{"compound": "ordered Mg0.5Zn0.5O", "space_group": "P3m1", "system": "+4.5% uniaxial strain along [0001], other dimensions held", "method": "HSE06@PBE", "calculated smallest direct gap [eV]": 3.369, "measured": "Mg0.5Zn0.5O (alloy, P63mc): band gap = 4.5 eV (film)"}